First-principles data

Within r2SCAN with independent particles and HSE06's gap, YLiS2 (space group R-3m, no. 166) is found to have a high-frequency dielectric constant ε∞ in the independent-particle approximation of 5.28, an Abbe number (νd) of 15.9, a variation of the optical absorption onset with polarisation of 0.00 eV, a photovoltaic efficiency limit for an absorber thickness of 500 nm of 0.0 % and an absorption coefficient at 589 nm of 0.00 per μm.
CuGe4P3 (space group Pmm2, no. 25) was studied in r2SCAN, where its magnetic moment per atom equals 0.0 Bohr magnetons per atom.
Ru7U4Si6 (space group Im-3m, no. 229) was studied in PBE, where its volume equals 16 A^3/atom.
Within DD-r2SCANH with spin-orbit coupling, ZrHfCa2N4 (space group R-3m, no. 166) is found to have a calculated band gap Eg of 1.5 eV.
Nd2SnS5 (space group Pbam) was studied in HSE06 (remark: 4f levels left out), where its calculated Eg (direct) equals 0.72 eV.
Within r2SCAN, HgCaSb2 (space group P4/nmm, no. 129) is found to have a volume of 27 A^3/atom.
chlorofluoromethane (CH2ClF) (space group P21, no. 4) was studied in rev-vdW-DF2, where its magnetic moment per atom equals 0.0 Bohr magnetons per atom.
rock-salt lutetium monosulfide (space group Fm-3m, no. 225) (biaxially strained by +1.5% in the (001) plane) was studied in PBEsol, where its calculated band gap Eg equals 0.0 eV.
Ru2O5 (space group C2/c, no. 15) was studied in PBE0, where its calculated Eg (direct) equals 1.90 eV and its mass density equals 6.35 g cm⁻³.
rock-salt lead selenide (space group Fm-3m, no. 225) was studied in PBEsol, where its arithmetic mean of the Voigt and Reuss shear moduli equals 30.31 GPa, its E_VRH equals 76.57 GPa, its c11 equals 138.5 GPa, its c12 equals 11.55 GPa and its c44 equals 17.54 GPa. Experiment gives it a shear modulus of 25.3 GPa (rock salt, ultrasonic sound velocity), a Young's modulus of 65.2 GPa (300 K, from measured sound speeds, ultrasonic pulse-echo), a C11 of 124 GPa (300 K), a C12 of 19.3 GPa (300 K) and a C44 of 15.53 GPa (cubic, single crystal, 298 K).
Within SCAN, fluorite-type barium chloride (P = 6 GPa) is found to have an average electron effective mass of 0.88 m_0.
Within r2SCAN, Al2GaSb3 (space group P3m1, no. 156) is found to have a calculated smallest direct gap of 0.878 eV.
Within PBEsol, β-cristobalite SiO2 (space group I-42d) (at 2 GPa) is found to have an arithmetic mean of the Voigt and Reuss shear moduli of 28.31 GPa, an E_VRH of 64.04 GPa, a c11 of 80.69 GPa, a c12 of -28.29 GPa and a c13 of 22.96 GPa. In experiments on SiO2 (amorphous) at ambient pressure, the Young's modulus is 73 GPa (bulk). In experiments on SiO2 (amorphous, vitreous) at ambient pressure, the shear modulus is 31 GPa (298 K).
AuSiP (space group P-6m2, no. 187) was studied in optB86b-vdW, where its magnetic moment per atom equals 0.0 Bohr magnetons per atom.
U5Sb3Te (space group P63/mcm, no. 193) was studied in PBE, where its mass density equals 11.95 g cm⁻³, its energy above the convex hull of competing phases equals 64 meV/atom, its crystal binding energy relative to isolated atoms equals 4.88 eV atom⁻¹ and its DOS at EF equals 2.92 per eV per atom.
Within PBE, rhodium dioxide (RhO2) (space group P42/mnm, no. 136) (biaxially strained by -1.5% in the (110) plane) is found to have an average DOS within approximately ±0.2 eV of the Fermi level of 0.631 states/eV per atom, a strain energy per atom of 9.163 meV/atom and an average of the two in-plane principal stresses (tension taken as positive) of -9.497 GPa.
Within r2SCAN+rVV10, AlGaBi2O6 (space group Pm, no. 6) is found to have a mass density of 8.25 g cm⁻³, an energy above the convex hull of competing phases of 32 meV/atom and a crystal binding energy relative to isolated atoms of 4.90 eV atom⁻¹.
Within HSE06@PBE, LiNa3O2 (space group Pn-3m, no. 224) is found to have a calculated band gap Eg of 4.0 eV.
Within a calculation of effective masses (r2SCAN on HSE06's structure, without spin-orbit coupling), CdMg3O4 (space group Cmmm, no. 65) (remark: or more) is found to have a mh* along the heaviest direction of 50 m_0.
Within HSE06, NaGeON (space group Pca21) is found to have a calculated band gap Eg of 4.6 eV.
AgInS2 (space group Fdd2) was studied in r2SCANh, where its calculated band gap Eg equals 1.4 eV. Experiment gives AgInS2 (orthorhombic) a band gap of 1.98 eV (bulk value).
Within r2SCAN, Zn6Ca2Ge3 (space group P-62m, no. 189) is found to have a formation enthalpy of -0.4 eV atom⁻¹.
Within r2SCAN+D4, SCl5PO (space group P-1, no. 2) is found to have a mass density of 2.06 g cm⁻³ and an energy above the convex hull of competing phases of 41 meV/atom.
indium nitride (InN) was studied in HSEsol, where its calculated smallest direct gap equals 0.680 eV. Experimentally, it has a band gap of 0.7 eV (photoluminescence).